Simulation summary

## Al2AsIn2PSb2 (space group #42), +2% [100] uniaxial strain
PET-OMat-S (machine-learned potential) results
remark: without LO-TO splitting
top zone-centre optical mode: 335 cm-1

## Al5As3Se3 (space group Pmm2)
r²SCAN results
formation enthalpy: -0.79 eV/atom

## Ti7VC4 (space group R3m)
TM results
volume per atom: 12.9 Å3/atom

## AuGeZr4 (space group #97)
LDA results
average DOS within approximately ±0.2 eV of the Fermi level: 1.101 states/eV per atom

## AlGaMn2 (space group #47)
r²SCAN results
1D u_rms(Mn) at 298 K: 0.074 Å
1D u_rms(Ga) at 298 K: 0.074 Å
1D u_rms(Al) at 298 K: 0.074 Å

## Li2PbSe2 (space group #164)
PBEsol results
lowest optical-branch frequency at the BZ center (negative for an imaginary mode): 64.80 cm-1
orientationally averaged electronic relative permittivity εr,∞: 8.238
isotropic average of the lattice thermal conductivity tensor at room temperature: 2.233 W/m·K
basal-plane (⊥ c) lattice thermal conductivity at room temperature: 2.150 W/m·K
phonon thermal conductivity along the c-axis at room temperature: 2.399 W/m·K
average lattice thermal conductivity of the isotopically pure crystal at room temperature: 2.252 W/m·K

## Cl6CsPuZn (space group #149)
r2SCAN+rVV10 results
magnetization: 0.19 T

## GeInLaS4 (space group #4), point defect H_{i}
r2SCAN+rVV10 with HSE06 band edges results
E_ZPL (electron capture, initial charge 0): 1.25 eV
lattice relaxation energy for electron capture by the 0 charge state: 0.94 eV
mean phonon energy Eph for capture of an electron by the 0 charge state: 14 meV
lower limit of the Huang-Rhys parameter for electron capture at q = 0: 66.1
classical ΔEb for nonradiative electron capture at charge 0: 0.03 eV

## CaIn4Rh (space group #51)
r2SCAN with spin–orbit coupling results
remark: The undoped crystal's own electrons and holes change the coefficient by 10 μV/K or more up to 10²¹ per cm³ at 300 K, up to 10²¹ at 600 K and up to 10²¹ at 900 K, and the second set's often at heavier doping and lower temperature too. Those values, of which some even have their sign reversed, hang on the overlap, and on giving electrons and holes the same relaxation time. HSE06 gives these bands no gap
intrinsic thermopower at room temperature with a scattering rate proportional to the density of states: -9 μV K⁻¹
intrinsic thermopower at 600 K with a scattering rate proportional to the density of states: -17 μV K⁻¹
intrinsic thermopower at 900 K with a scattering rate proportional to the density of states: -23 μV K⁻¹

## CuPS (space group #62)
r2SCAN+rVV10 results
elastic shear modulus: 44 GPa
E-modulus: 114 GPa

## Be2CON2 (space group Pmn21)
HSE06 results
calculated bandgap energy: 1.57 eV

## BaY2Te4 (space group Pnma), at 600 K
r2SCAN+rVV10 results
median vg (heat carriers, highest-κ direction): 1.2 km s⁻¹
median lifetime of heat-carrying phonons along the direction of highest thermal conductivity: 5.4 ps

## Al8La7O24Y (space group #221)
r²SCAN results
electric field gradient Vzz at Y: 0.00 ×10²¹ V/m²
electric field gradient Vzz at Al: -0.043 ×10²¹ V/m²
asymmetry parameter of the electric field gradient at Al: 0.00
magnitude of the Al quadrupole coupling constant: 0.151 MHz
frequency of the uppermost Al NQR line: 0.045 MHz

## AcHLiP (space group #129)
r2SCAN with spin–orbit coupling results
magnitude of the valence-band spin splitting: 0.00 meV
VB spin-splitting coefficient α: 0.00 eV Å
conduction-band spin splitting: 0.00 meV
spin-splitting parameter α of the conduction band: 0.00 eV Å

## Co3W (space group #187)
r²SCAN results
volume per atom: 12.3 Å3/atom
experimental value: Co3W (P63/mmc): volume = 11.69 Å³/atom (diffraction)

## K2NpSnSe4 (space group P2/m)
r2SCAN+rVV10 results
average volume of potassium atoms by Bader partitioning: 21.7 Å³
average volume of neptunium atoms by Bader partitioning: 20.9 Å³
average volume of tin atoms by Bader partitioning: 23.8 Å³
average volume of selenium atoms by Bader partitioning: 37.4 Å³